First-principles data

## Ba2 Mo1 O6 Sr1 (space group C2/m), hole carriers
r2SCAN+SOC results
Seebeck coefficient (1e+18 cm⁻³ doping, 900 K): 848 μV K⁻¹
Seebeck coefficient (1e+19 cm⁻³ doping, 900 K): 649 μV K⁻¹
Seebeck coefficient (1e+20 cm⁻³ doping, 900 K): 452 μV K⁻¹
Seebeck coefficient (1e+21 cm⁻³ doping, 900 K): 258 μV K⁻¹

## SrNiSiN (space group P4/nmm)
DFT-r2SCAN results
magnitude of the Ni quadrupole coupling constant: 12.1 MHz
highest pure quadrupole resonance frequency of nickel: 6.06 MHz
EFG Vzz (Si): -5.77 ×10²¹ V/m²
Si-site field-gradient asymmetry parameter: 0.00
EFG Vzz (N): -0.62 ×10²¹ V/m²
N-site field-gradient asymmetry parameter: 0.00

## Ag2 Ca2 F7 (space group C2/m)
DFT-r2SCAN results
E_form: -2.79 eV/atom

## CaV2O6 (space group C2/m)
B3LYP results
remark: it relaxed far from the starting structure
length of lattice vector a: 10.857 Å
b: 3.652 Å
cell length c: 7.185 Å
β angle: 100.27 degrees
measured: a = 10.049, b = 3.671, c = 7.033 Å (powder XRD, on the paper's own axes)